At the PBEsol on HSE06 bands + SOC level, CuAu-ordered GaAlAs2 (P-4m2) shows a directionally averaged electron mobility at 300 K of 1357 cm2/V·s, an ab-plane electron mobility μe at T = 300 K of 1310 cm2/V·s, a c-axis component of the electron mobility tensor at 300 K of 1450 cm2/V·s, an isotropically averaged hole mobility (T = 300 K) of 226.2 cm2/V·s, a hole drift mobility μp (⊥ c, T = 300 K) of 225.1 cm2/V·s and a hole mobility parallel to c at T = 300 K of 228.5 cm2/V·s.
According to PBEsol on HSE06 bands + SOC, wurtzite beryllium oxide (P63mc) has a directionally averaged electron mobility at 300 K of 457.4 cm2/V·s, an ab-plane electron mobility μe at T = 300 K of 458.6 cm2/V·s and a c-axis component of the electron mobility tensor at 300 K of 454.9 cm2/V·s.
According to PBEsol on HSE06 bands + SOC, rocksalt magnesium sulfide (Fm-3m) (+2% uniaxial strain along [001]) has a directionally averaged electron mobility at 300 K of 128.0 cm2/V·s, a μe along the stress axis at 300 K of 134.3 cm2/V·s and an electron mobility μe at 300 K averaged over directions normal to the stress axis of 124.8 cm2/V·s.
At the PBEsol on HSE06 bands + SOC level, rocksalt calcium sulfide (+2% uniaxial strain along [001]) shows a directionally averaged electron mobility at 300 K of 74.06 cm2/V·s, a μe along the stress axis at 300 K of 75.42 cm2/V·s and an electron mobility μe at 300 K averaged over directions normal to the stress axis of 73.38 cm2/V·s.
According to PBEsol on HSE06 bands + SOC, HfSiC2 (P3m1) (-2.4% uniaxial strain along [1-100]) (remark: doubtful) has a directionally averaged electron mobility at 300 K of 535.6 cm2/V·s, a μe along the stress axis at 300 K of 736.3 cm2/V·s and an electron mobility μe at 300 K averaged over directions normal to the stress axis of 435.3 cm2/V·s.
At the PBEsol on HSE06 bands + SOC level, ordered Mg0.5Hg0.5S (P-4m2) (remark: doubtful) shows a directionally averaged electron mobility at 300 K of 209.2 cm2/V·s, an ab-plane electron mobility μe at T = 300 K of 207.6 cm2/V·s, a c-axis component of the electron mobility tensor at 300 K of 212.5 cm2/V·s, a μe along the stress axis at 300 K of 212.5 cm2/V·s and an electron mobility μe at 300 K averaged over directions normal to the stress axis of 207.6 cm2/V·s.
According to PBEsol on HSE06 bands + SOC, rocksalt magnesium selenide (Fm-3m) has a directionally averaged electron mobility at 300 K of 146.6 cm2/V·s, a μe along the stress axis at 300 K of 146.6 cm2/V·s, an electron mobility μe at 300 K averaged over directions normal to the stress axis of 146.6 cm2/V·s, an isotropically averaged hole mobility (T = 300 K) of 23.87 cm2/V·s, a μh along the stress axis at 300 K of 23.87 cm2/V·s and a 300 K mobility of holes averaged over directions perpendicular to the stress of 23.87 cm2/V·s.
According to PBEsol on HSE06 bands + SOC, PtS (platinum(II) sulfide) (P42/mmc) (at 3 GPa) has a directionally averaged electron mobility at 300 K of 370.2 cm2/V·s, an ab-plane electron mobility μe at T = 300 K of 245.9 cm2/V·s and a c-axis component of the electron mobility tensor at 300 K of 618.8 cm2/V·s.
At the PBEsol on HSE06 bands + SOC level, ordered Sc0.5Ga0.5N (P3m1) (-3% biaxial strain in the (0001) plane) shows a directionally averaged electron mobility at 300 K of 696.0 cm2/V·s, a mean electron mobility in the plane of strain at 300 K of 801.8 cm2/V·s, a μe at 300 K (⊥ strained plane) of 484.2 cm2/V·s, an isotropically averaged hole mobility (T = 300 K) of 20.00 cm2/V·s, a mean μp within the strained plane at T = 300 K of 28.91 cm2/V·s and a μp normal to the strained plane at 300 K of 2.170 cm2/V·s.
Experimentally, Ga0.5Al0.5N (alloy, P63mc) has an electron mobility of 33.6 cm²/(V s) (film, doped, 1.4e+18 carriers per cm³, 295 K, Hall mobility, van der Pauw Hall effect) and an electron mobility of 74 cm²/(V s) (film, 4.4e+18 carriers per cm³, n-type, Si-In co-doped). Experimentally, Ga0.5Al0.5N (alloy, wurtzite, P63mc) has a hole mobility of 2.7 cm²/(V s) (film, 2.2e+17 carriers per cm³, p-type, Mg-doped, on AlN/sapphire template). At the PBEsol on HSE06 bands + SOC level, CuAu-ordered Ga0.5Al0.5N shows a directionally averaged electron mobility at 300 K of 948.7 cm2/V·s, an ab-plane electron mobility μe at T = 300 K of 1013 cm2/V·s, a c-axis component of the electron mobility tensor at 300 K of 821.0 cm2/V·s, an isotropically averaged hole mobility (T = 300 K) of 63.13 cm2/V·s, a hole drift mobility μp (⊥ c, T = 300 K) of 67.22 cm2/V·s and a hole mobility parallel to c at T = 300 K of 54.95 cm2/V·s.
As measured, unstrained GaAs (F-43m) has an electron mobility of 9000 cm²/(V s) (295 K, Hall mobility) and a hole mobility of 400 cm²/(V s) (300 K, handbook's upper value for pure samples). At the PBEsol on HSE06 bands + SOC level, GaAs (gallium arsenide) (-1.2% uniaxial strain along [110]) shows a directionally averaged electron mobility at 300 K of 8992 cm2/V·s, a μe along the stress axis at 300 K of 9006 cm2/V·s, an electron mobility μe at 300 K averaged over directions normal to the stress axis of 8985 cm2/V·s, an isotropically averaged hole mobility (T = 300 K) of 641.6 cm2/V·s, a μh along the stress axis at 300 K of 1215 cm2/V·s and a 300 K mobility of holes averaged over directions perpendicular to the stress of 354.8 cm2/V·s.
According to PBEsol on HSE06 bands + SOC, half-Heusler HfPtGe (+1% biaxial strain in the (110) plane) has a directionally averaged electron mobility at 300 K of 63.81 cm2/V·s, a mean electron mobility in the plane of strain at 300 K of 66.92 cm2/V·s, a μe at 300 K (⊥ strained plane) of 57.59 cm2/V·s, an isotropically averaged hole mobility (T = 300 K) of 308.4 cm2/V·s, a mean μp within the strained plane at T = 300 K of 207.3 cm2/V·s and a μp normal to the strained plane at 300 K of 510.6 cm2/V·s.
Experiment gives BN (cubic, F-43m) a hole mobility of 500 cm²/(V s) (5e+18 carriers per cm³, Hall mobility, p-type) and a hole mobility of 500 cm²/(V s) (300 K, p-type, acceptor concentration 5e18 cm-3). Experiment gives BN (cubic, F-43m) at ambient pressure an electron mobility of 200 cm²/(V s) (300 K). At the PBEsol on HSE06 bands + SOC level, w-boron nitride (at 7.5 GPa) shows a directionally averaged electron mobility at 300 K of 2985 cm2/V·s, an ab-plane electron mobility μe at T = 300 K of 2667 cm2/V·s, a c-axis component of the electron mobility tensor at 300 K of 3620 cm2/V·s, an isotropically averaged hole mobility (T = 300 K) of 550.8 cm2/V·s, a hole drift mobility μp (⊥ c, T = 300 K) of 612.5 cm2/V·s and a hole mobility parallel to c at T = 300 K of 427.4 cm2/V·s.
Experiment gives Ga0.25Al0.75N (alloy, P63mc) an electron mobility of 26 cm²/(V s) (film, doped, 5.6e+18 carriers per cm³, 295 K, Hall mobility, Hall effect). According to PBEsol on HSE06 bands + SOC, ordered Ga0.25Al0.75N (P-4m2) (+2% uniaxial strain along [001]) has a directionally averaged electron mobility at 300 K of 550.1 cm2/V·s, a μe along the stress axis at 300 K of 648.2 cm2/V·s, an electron mobility μe at 300 K averaged over directions normal to the stress axis of 501.1 cm2/V·s, an isotropically averaged hole mobility (T = 300 K) of 36.83 cm2/V·s, a μh along the stress axis at 300 K of 22.38 cm2/V·s and a 300 K mobility of holes averaged over directions perpendicular to the stress of 44.06 cm2/V·s.
According to PBEsol on HSE06 bands + SOC, antiperovskite Sr3NSb (Pm-3m) (+1.6% biaxial strain in the (111) plane) has a directionally averaged electron mobility at 300 K of 126.9 cm2/V·s, a mean electron mobility in the plane of strain at 300 K of 126.4 cm2/V·s, a μe at 300 K (⊥ strained plane) of 128.0 cm2/V·s, an isotropically averaged hole mobility (T = 300 K) of 138.1 cm2/V·s, a mean μp within the strained plane at T = 300 K of 123.2 cm2/V·s and a μp normal to the strained plane at 300 K of 168.0 cm2/V·s.
At the PBEsol on HSE06 bands + SOC level, c-boron arsenide (+1.6% biaxial strain in the (111) plane) shows a directionally averaged electron mobility at 300 K of 1112 cm2/V·s, a mean electron mobility in the plane of strain at 300 K of 1185 cm2/V·s, a μe at 300 K (⊥ strained plane) of 966.1 cm2/V·s, an isotropically averaged hole mobility (T = 300 K) of 4211 cm2/V·s, a mean μp within the strained plane at T = 300 K of 2164 cm2/V·s and a μp normal to the strained plane at 300 K of 8305 cm2/V·s.
In experiments on unstrained ZnTe (F-43m), the electron mobility is 340 cm²/(V s) (298 K). In experiments on unstrained ZnTe (zinc blende, F-43m), the hole mobility is 100 cm²/(V s) (approximate). According to PBEsol on HSE06 bands + SOC, ZnTe (zinc telluride) (+0.5% biaxial strain in the (111) plane) has a directionally averaged electron mobility at 300 K of 1407 cm2/V·s, a mean electron mobility in the plane of strain at 300 K of 1416 cm2/V·s, a μe at 300 K (⊥ strained plane) of 1387 cm2/V·s, an isotropically averaged hole mobility (T = 300 K) of 176.7 cm2/V·s, a mean μp within the strained plane at T = 300 K of 141.2 cm2/V·s and a μp normal to the strained plane at 300 K of 247.7 cm2/V·s.
According to PBEsol on HSE06 bands + SOC, zinc-blende BeSe (F-43m) has a directionally averaged electron mobility at 300 K of 547.5 cm2/V·s, a μe along the stress axis at 300 K of 547.5 cm2/V·s, an electron mobility μe at 300 K averaged over directions normal to the stress axis of 547.5 cm2/V·s, an isotropically averaged hole mobility (T = 300 K) of 271.8 cm2/V·s, a μh along the stress axis at 300 K of 271.8 cm2/V·s and a 300 K mobility of holes averaged over directions perpendicular to the stress of 271.8 cm2/V·s.
At the PBEsol on HSE06 bands + SOC level, GaAlP2 (P-4m2) shows a directionally averaged electron mobility at 300 K of 231.1 cm2/V·s, an ab-plane electron mobility μe at T = 300 K of 182.0 cm2/V·s, a c-axis component of the electron mobility tensor at 300 K of 329.3 cm2/V·s, a mean electron mobility in the plane of strain at 300 K of 255.7 cm2/V·s, a μe at 300 K (⊥ strained plane) of 182.0 cm2/V·s and an isotropically averaged hole mobility (T = 300 K) of 133.2 cm2/V·s.
When unstrained ZnS (cubic, F-43m) is measured, the hole mobility is 0.001 m²/(V s) (298 K). When unstrained ZnS (zincblende, F-43m) is measured, the electron mobility is 0.014 m²/(V s) (293 K). According to PBEsol on HSE06 bands + SOC, zinc-blende ZnS (F-43m) (+1% biaxial strain in the (001) plane) has a directionally averaged electron mobility at 300 K of 448.7 cm2/V·s, a mean electron mobility in the plane of strain at 300 K of 448.4 cm2/V·s, a μe at 300 K (⊥ strained plane) of 449.3 cm2/V·s, an isotropically averaged hole mobility (T = 300 K) of 55.18 cm2/V·s, a mean μp within the strained plane at T = 300 K of 50.84 cm2/V·s and a μp normal to the strained plane at 300 K of 63.86 cm2/V·s.
At the PBEsol on HSE06 bands + SOC level, AlB2N3 (I-4m2) shows a directionally averaged electron mobility at 300 K of 542.5 cm2/V·s, an ab-plane electron mobility μe at T = 300 K of 496.2 cm2/V·s, a c-axis component of the electron mobility tensor at 300 K of 635.2 cm2/V·s, an isotropically averaged hole mobility (T = 300 K) of 80.68 cm2/V·s, a hole drift mobility μp (⊥ c, T = 300 K) of 87.60 cm2/V·s and a hole mobility parallel to c at T = 300 K of 66.84 cm2/V·s.
In the lab, SiC (4H, P63mc) shows an electron mobility of 1000 cm²/(V s) (in the basal plane), an electron mobility of 1000 cm²/(V s) (along c, 298 K, light doping, 1e14 cm-3) and a hole mobility of 115 cm²/(V s) (298 K). In the lab, SiC (α, P63mc) shows an electron mobility of 400 cm²/(V s) (hexagonal, polytype uncertain). At the PBEsol on HSE06 bands + SOC level, 2H-SiC (P63mc) shows a directionally averaged electron mobility at 300 K of 1573 cm2/V·s, an ab-plane electron mobility μe at T = 300 K of 1294 cm2/V·s, a c-axis component of the electron mobility tensor at 300 K of 2129 cm2/V·s, a mean electron mobility in the plane of strain at 300 K of 1712 cm2/V·s, a μe at 300 K (⊥ strained plane) of 1294 cm2/V·s and an isotropically averaged hole mobility (T = 300 K) of 133.8 cm2/V·s.
According to PBEsol on HSE06 bands + SOC, rock-salt CaSe (Fm-3m) (+1% uniaxial strain along [001]) has a directionally averaged electron mobility at 300 K of 71.44 cm2/V·s, a μe along the stress axis at 300 K of 73.35 cm2/V·s, an electron mobility μe at 300 K averaged over directions normal to the stress axis of 70.49 cm2/V·s, an isotropically averaged hole mobility (T = 300 K) of 42.75 cm2/V·s, a μh along the stress axis at 300 K of 40.51 cm2/V·s and a 300 K mobility of holes averaged over directions perpendicular to the stress of 43.87 cm2/V·s.
When ZnGeN2 (alloy, P63mc) is measured, the electron mobility is 17 cm²/(V s) (film, 295 K, Hall mobility, Hall effect). At the PBEsol on HSE06 bands + SOC level, ZnGeN2 (zinc germanium nitride) (R-3m) (+2.4% biaxial strain in the (0001) plane) (remark: doubtful) shows a directionally averaged electron mobility at 300 K of 152.7 cm2/V·s, a mean electron mobility in the plane of strain at 300 K of 167.9 cm2/V·s, a μe at 300 K (⊥ strained plane) of 122.3 cm2/V·s, an isotropically averaged hole mobility (T = 300 K) of 55.54 cm2/V·s, a mean μp within the strained plane at T = 300 K of 46.42 cm2/V·s and a μp normal to the strained plane at 300 K of 73.77 cm2/V·s.
As measured, ZnO (P63mc) has an electron mobility of 200 cm²/(V s) (adamantine, 300 K, Hall mobility), an electron mobility of 150 cm²/(V s) (in the basal plane) and an electron mobility of 96 cm²/(V s) (hexagonal, single crystal, 6.6e+17 carriers per cm³, along c, Hall mobility, hydrothermal, n-type). According to PBEsol on HSE06 bands + SOC, wurtzite ZnO (P63mc) has a directionally averaged electron mobility at 300 K of 315.6 cm2/V·s, an ab-plane electron mobility μe at T = 300 K of 340.2 cm2/V·s, a c-axis component of the electron mobility tensor at 300 K of 266.4 cm2/V·s, a mean electron mobility in the plane of strain at 300 K of 340.2 cm2/V·s and a μe at 300 K (⊥ strained plane) of 266.4 cm2/V·s.
As measured, unstrained BP (F-43m) has an electron mobility of 120 cm²/(V s) (300 K, drift mobility, purest material) and a hole mobility of 70 cm²/(V s) (300 K). According to PBEsol on HSE06 bands + SOC, cubic boron phosphide (-3% uniaxial strain along [111]) has a directionally averaged electron mobility at 300 K of 583.7 cm2/V·s, a μe along the stress axis at 300 K of 330.8 cm2/V·s, an electron mobility μe at 300 K averaged over directions normal to the stress axis of 710.1 cm2/V·s, an isotropically averaged hole mobility (T = 300 K) of 4197 cm2/V·s, a μh along the stress axis at 300 K of 7968 cm2/V·s and a 300 K mobility of holes averaged over directions perpendicular to the stress of 2312 cm2/V·s.
At the PBEsol on HSE06 bands + SOC level, MgGeN2 (R3m) (-1.5% biaxial strain in the (0001) plane) shows a directionally averaged electron mobility at 300 K of 838.8 cm2/V·s, a mean electron mobility in the plane of strain at 300 K of 919.1 cm2/V·s and a μe at 300 K (⊥ strained plane) of 678.2 cm2/V·s.
In the lab, MgO (Fm-3m) shows an electron mobility of 10 cm²/(V s). According to PBEsol on HSE06 bands + SOC, MgO (magnesium oxide) has a directionally averaged electron mobility at 300 K of 293.8 cm2/V·s.
At the PBEsol on HSE06 bands + SOC level, BeZnSeTe (R3m) (-1% biaxial strain in the (0001) plane) shows a directionally averaged electron mobility at 300 K of 863.6 cm2/V·s, a mean electron mobility in the plane of strain at 300 K of 853.8 cm2/V·s, a μe at 300 K (⊥ strained plane) of 883.1 cm2/V·s, an isotropically averaged hole mobility (T = 300 K) of 268.9 cm2/V·s, a mean μp within the strained plane at T = 300 K of 352.9 cm2/V·s and a μp normal to the strained plane at 300 K of 101.1 cm2/V·s.
According to PBEsol on HSE06 bands + SOC, ordered Mg0.5Cd0.5Se (P3m1) has a directionally averaged electron mobility at 300 K of 392.0 cm2/V·s, an ab-plane electron mobility μe at T = 300 K of 406.4 cm2/V·s, a c-axis component of the electron mobility tensor at 300 K of 363.1 cm2/V·s, an isotropically averaged hole mobility (T = 300 K) of 32.71 cm2/V·s, a hole drift mobility μp (⊥ c, T = 300 K) of 43.22 cm2/V·s and a hole mobility parallel to c at T = 300 K of 11.68 cm2/V·s.
According to PBEsol on HSE06 bands + SOC, rutile germanium dioxide (P42/mnm) (+1% biaxial strain in the (001) plane) has a directionally averaged electron mobility at 300 K of 369.9 cm2/V·s, a mean electron mobility in the plane of strain at 300 K of 325.6 cm2/V·s and a μe at 300 K (⊥ strained plane) of 458.6 cm2/V·s.
At the PBEsol on HSE06 bands + SOC level, NaYSe2 (R-3m) shows a directionally averaged electron mobility at 300 K of 37.29 cm2/V·s, an ab-plane electron mobility μe at T = 300 K of 40.68 cm2/V·s, a c-axis component of the electron mobility tensor at 300 K of 30.52 cm2/V·s, an isotropically averaged hole mobility (T = 300 K) of 32.02 cm2/V·s, a hole drift mobility μp (⊥ c, T = 300 K) of 42.95 cm2/V·s and a hole mobility parallel to c at T = 300 K of 10.17 cm2/V·s.